crystal & symmetry & case & measured & method & remark & result \\
\hline
ordered W0.5Mo0.5O2 & Cmmm, #65 & - & - & revTPSS & doubtful: it includes the strain energy of another functional's geometry & ΔEf -1.8 eV atom⁻¹ \\
β-Mg2Si & - & uniaxial [111] strain of +1.6%, laterally clamped & unstrained Mg2Si (fluorite, Fm-3m): smallest direct gap = 2.1 eV (Γ15 to Γ1 transition, from optical spectra) & mBJ & - & calculated direct band gap 2.253 eV \\
Al & - & (110) in-plane biaxial strain of +0.5% & unstrained Al (Fm-3m): plasma energy = 14.8 eV, product of resistivity and mean free path = 7.6 10⁻¹⁶ Ω m² (single crystal, by Fuchs' model, residual resistivity against thickness) & RPBE & - & electronic DOS in a window of about ±0.2 eV centered on the Fermi energy 0.412 states/eV per atom; average vF 14.46 10⁵ m/s; direction-averaged Drude plasma frequency 12.43 eV; ρ × λ (directional average) 5.094 10⁻¹⁶ Ω m² \\
BaIr2P2 & I4/mmm, #139 & - & volume = 19.58 Å³/atom (diffraction) & BLYP & - & atomic volume 22 Å^3/atom \\
In2AuSb & F-43m, #216 & - & - & PBEsol & - & min. optical phonon freq. at Γ (imag. as negative) 43.45 cm^-1 \\
PtRh2O4 & R-3m & - & - & r²SCAN+rVV10 & - & ΔEf -0.7 eV atom⁻¹ \\
CsTlF4 & Amm2 & - & - & r2SCAN & - & atomic volume 22 Å^3/atom \\
CaAu (101) surface & P2_1/m, #11 & - & - & PBE & - & E_vac − EF 2.6 eV \\
HfTiS4 & P-3m1 & +2.4% uniaxial strain along [0001], other dimensions held & - & r²SCAN+rVV10 & - & min. optical phonon freq. at Γ (imag. as negative) 26.78 cm^-1 \\
CuMnGaS3 & Cm, #8 & - & - & r2SCAN & - & crystallographic density Dx 4.03 g/cm³; energy above the convex hull of competing phases 22 meV per atom; cohesion energy 3.96 eV atom⁻¹ \\
GaAs:Be (N_Be = 10^20.35 cm⁻³, T_growth = 900 °C, anion share = 0.5) & - & - & - & VASP (PBEsol with hybrid band edges) & - & log10 of the free hole concentration p in cm⁻³ 20.15; solute supersaturation Δμ 0.0385 eV \\
Zr2ZnGa7 & Pmmm & - & - & PBE & - & bulk modulus 86 GPa \\
BN & F-43m, #216 & - & BN (hexagonal (layered), P63/mmc): smallest direct gap = 6.42 eV (film, 300 K, photocurrent excitation spectroscopy) & HSE06 & - & calculated direct gap Eg^dir 10.62 eV \\
WMoS2Se2 & Pm & sheet, 2 layers & - & PET-OMAD-S+D3(BJ) (machine-learned potential) & - & cleavage energy 0.9 J/m² \\
BaZnAsP & Imm2, #44 & - & - & r²SCAN+rVV10 & - & ΔEf -0.9 eV atom⁻¹ \\
TaPt2Al & P4/mmm, #123 & - & - & PBEsol & - & min. optical phonon freq. at Γ (imag. as negative) 84.88 cm^-1 \\